Formula; Space group; Functional; Result; experimental value
Ni2 Rh1 Sn1; P4/mmm; DFT-HSE06; min. optical phonon freq. at Γ (imag. as negative) 133.2 cm⁻¹; -
potassium hexanitroruthenate(II); R-3; DFT-r2SCAN; "EFG V_zz (Ru) 0.47 ×10²¹ V/m²; EFG asymmetry parameter η at the Ru site 0.00; absolute value of the nuclear quadrupole coupling constant of ruthenium 5.21 MHz; highest-frequency Ru NQR line 1.56 MHz; EFG V_zz (N) -8.21 ×10²¹ V/m²; EFG asymmetry parameter η at the N site 0.22"; -
Ce2 F1 H1 Te2; P-6m2; DFT-HSE06; computed minimum direct band gap 2.28 eV; -
Fe2 Mn2 Ni1 Pd1 Pt2; C2/m; N12; "DOS within ~0.2 eV of E_F 1.150 states/eV per atom; spin polarization near the Fermi level -61.36 %; largest atomic spin magnetic moment 3.490 Bohr magnetons"; -
Cu2InGaSe2S2; Fmm2; B3LYP; computed E_g^dir 1.385 eV; Cu2InGaSe2S2 (alloy, I-42d): band gap = 1.56 eV (nanostructure, 295 K, optical absorption)
Br1 H1 I1 Y1; R3m; r2SCAN+rVV10; "exfoliation energy per unit area 14.3 meV/Å²; E_exfoliation 47 meV/atom; ΔV_vac across the monolayer 0.19 eV"; -
Cr2 Cs3 Na1 O8; P-3m1; DFT-r2SCAN; "one-dimensional rms displacement of Cs atoms at 0 K 0.049 Å; one-dimensional rms displacement of Na atoms at 0 K 0.075 Å; one-dimensional rms displacement of Cr atoms at 0 K 0.046 Å; one-dimensional rms displacement of O atoms at 0 K 0.077 Å"; -
Ag2 Hf1 Zr1; P4mm; DFT-r2SCAN; "shear modulus 53 GPa; Young's modulus 138 GPa"; -